Simulation summary

| crystal | symmetry | system | method | result |
|---|---|---|---|---|
| hexagonal NaMgSb | P6<sub>3</sub>mc | - | DFT (r2SCAN) | density 3.63 g/cc; energy relative to the most stable decomposition products 58 meV per atom; cohesive energy (E<sub>coh</sub>) 2.38 eV atom⁻¹ |
| hexagonal Ca<sub>2</sub>NI | P6<sub>3</sub>/mmc | - | the RPA on the volume (on PBEsol's orbitals) | V<sub>0</sub> (RPA) 22.67 Å³ per atom |
| rhombohedral cesium antimony iodide | R3m | - | r2SCAN+rVV10 | static ε<sub>r</sub> 11 |
| Tl2MgBr4 | I4/mmm | - | DFT (r2SCAN) | magnetization M 0.0 μB per atom |
| rhombohedral Ba<sub>2</sub>HgWO<sub>6</sub> | R-3 | - | DD-r2SCANH with spin-orbit coupling | smallest vertical gap relative to the band gap E<sub>g</sub>, both from DD-r2SCANH 0.63 eV |
| BaSn2Bi | P4/mmm | - | DFT (r2SCAN) | atomic volume 32 Å³ per atom |
| ScInN2 | R3m | -1.6% biaxial strain in the (0001) plane | DFT (r2SCAN) | theoretical bandgap energy 1.7 eV |
| double perovskite Ba<sub>2</sub>CaTeO<sub>6</sub> | - | - | a hybrid's calculation of manganese's light (HSE06 ΔSCF on r2SCAN+U's structure, scaled to measurement) | Mn²⁺ emission energy 2.35 eV |